Simulation summary

Task: estimate the r2SCAN meta-GGA result for LaPd5InP2 (space group P4/mmm).
Answer: electrons per atom (filled shells, La 5d) 2.1, band centre from the Fermi level (filled shells, La 5d) -3.62 eV, electrons per atom (filled shells, La 4f) 0.2, band centre from the Fermi level (filled shells, La 4f) -2.75 eV, electrons per atom (filled shells, Pd 4d) 9.3 and band centre from the Fermi level (filled shells, Pd 4d) -3.37 eV

Q: What does r2SCAN meta-GGA give for ScRhPdGa (space group I-4m2)?
A: The quadrupole coupling size (Ga) is 4.58 MHz and the highest NQR line (Ga) is 2.29 MHz.

Task: estimate the r²SCAN+U result for FeOF (iron(III) oxyfluoride) (space group Pnma) (at T = 300 K).
Answer: lattice thermal conductivity 7.6 W/(m K), isotopically pure lattice thermal conductivity 7.6 W/(m K), lattice thermal conductivity in 100 nm grains 5.6 W/(m K), lattice thermal diffusivity 2.8 mm²/s, isochoric heat capacity 2.73 MJ/(m³ K) and heat capacity weighted anharmonic linewidth percent of frequency 2.8

Q: What does r2SCAN meta-GGA give for RaSrSi (space group Pnma)?
A: The mean Bader charge (Ra) is 1.11 e, the mean Bader charge (Sr) is 1.26 e and the mean Bader charge (Si) is -2.37 e.

Task: estimate the r2SCAN meta-GGA result for Rh2Al8Ge (space group C2/m).
Answer: elastic constant (C11) 223 GPa, elastic constant (C12) 90.5 GPa, elastic constant (C13) 69.6 GPa, elastic constant (C22) 154 GPa, elastic constant (C23) 83.6 GPa and elastic constant (C33) 251 GPa

Q: What does HSE06 hybrid DFT give for Tl4WF7 (space group C2/m)?
A: The sizes of the largest moments within atomic spheres (W) is 1.48 μB.

Q: What does r²SCAN with HSE06 band edges give for a substitutional nitrogen impurity at the selenium site (N_Se) in Cu2HfSe3 (space group C2/m) (4i site at (0.08, 0, 0.83))?
A: The transition level above valence band (0/-1) is 0.04 eV and the transition level below conduction band (0/-1) is 1.23 eV.

Q: What does r2SCAN meta-GGA give for Ni6Ge2As (space group P-62m)?
A: The shear modulus is 45.3 GPa, the Young's modulus is 125 GPa, the Poisson ratio is 0.38, the density is 8.83 g/cm³, the hydrostatic bulk modulus is 172 GPa and the universal anisotropy index is 4.5.

Q: What does r²SCAN with HSE06 band edges give for ScAl3 on 4H-SiC(0001) (remark: this method failed its lab check)?
A: The electron barrier is 0.98 eV and the hole barrier is 2.16 eV.

Q: What does r2SCAN meta-GGA give for Cu3GeS4 (space group Pmn21)?
A: The resistivity times mean free path along worst axis is 32.9 ×10⁻¹⁶ Ω m².

Task: estimate the r2SCAN meta-GGA result for Hf2PdAs4 (space group P-4m2) (strained +1.5% in shear between [110] and [001]).
Answer: mean distance to the nearest neighbour 2.609 Å, shortest distance from Pd to its first shell of neighbours 2.464 Å and longest distance from Pd to its first shell of neighbours 2.471 Å

Task: estimate the r²SCAN+rVV10 result for CsLuS2 (space group R-3m).
Answer: highest phonon frequency 297 cm-1, highest longitudinal phonon frequency at gamma 297 cm-1, mean phonon frequency 156 cm-1, Debye temperature of the mean phonon frequency 300 K, widest phonon gap 41 cm-1 and zero point energy 29.1 meV/atom

Q: What does HSE06 hybrid DFT give for a zinc-site vacancy (V_Zn) in zinkosite (anhydrous zinc sulfate) (remark: By its imaginary polar vibration the perfect crystal would distort at 0 K, and these numbers are for the undistorted form)?
A: The transition level above valence band (0/-2) is 0.96 eV and the transition level below conduction band (0/-2) is 5.28 eV.

Q: What does HSE06 hybrid DFT give for LiMnBiO (space group Pmma)?
A: The net moment is 0.0 μB per atom.

Task: estimate the a hybrid's calculation of manganese's light (HSE06 ΔSCF on r²SCAN+U's structure, scaled to measurement) result for Ca2ZrSi4O12 (space group P21/m).
Answer: energy of Mn²⁺'s emission 2.145 eV

Q: What does r2SCAN meta-GGA give for ScNi2Zn10 (space group Cmcm)?
A: The states at the Fermi level is 0.40 per eV per atom.

Q: What does v2-sregTM give for hexagonal palladium monotelluride (uniaxial [1-100] strain of +2.4%, laterally clamped)?
A: The density of states within about 0.2 eV of the Fermi level is 0.538 states/eV per atom.

Task: estimate the PET-MAD-S 1.6 (machine-learned potential) result for ZrWO4 (space group Pc) (remark: doubtful: the cell and its end members may not have kept one structure).
Answer: energy of mixing from ZrO2 and WO2 in the P21/c structure 99.56 meV/atom

Q: What does r²SCAN shifted to the HSE06 gap give for Ca2TaN3 (space group Cmc21)?
A: The onset of direct absorption at 1 per μm is 4.24 eV, the theoretical onset above band gap is 0.20 eV, the onset of direct absorption at 10 per μm is 4.45 eV, the direct absorption at 589 nm is 0.00 per μm and the efficiency of an ideal solar cell 0.5 μm thick by direct absorption is 0.0 %.

Q: What does HSE06 hybrid DFT give for Cu2ZnSiTe3S (space group Cm)?
A: The volume is 25 Å³ per atom.

Task: estimate the r²SCAN shifted to the HSE06 gap result for Na2PdPtO4 (space group P2/m).
Answer: onset of direct absorption at 1 per μm 3.30 eV, theoretical onset above band gap 0.54 eV, onset of direct absorption at 10 per μm 3.44 eV, direct absorption at 589 nm 0.00 per μm and efficiency of an ideal solar cell 0.5 μm thick by direct absorption 2.2 %

Q: What does r2SCAN meta-GGA give for cubic gallium(III) nitride (at T = 300 K)?
A: The frequency below which heat is carried (50%) is 146 cm-1 and the frequency below which heat is carried (90%) is 229 cm-1.

Task: estimate the HSE06 with spin–orbit coupling result for electron transport in langasite-type La3Ga5HfO14.
Answer: Seebeck coefficient at 300 K (doping 1e+18 per cm³) -379 μV/K, Seebeck coefficient at 300 K (doping 1e+19 per cm³) -191 μV/K and Seebeck coefficient at 300 K (doping 1e+20 per cm³) -58 μV/K

Task: estimate the r2SCAN meta-GGA result for TiCr2B2 (space group I4/mmm).
Answer: volume 10 Å³ per atom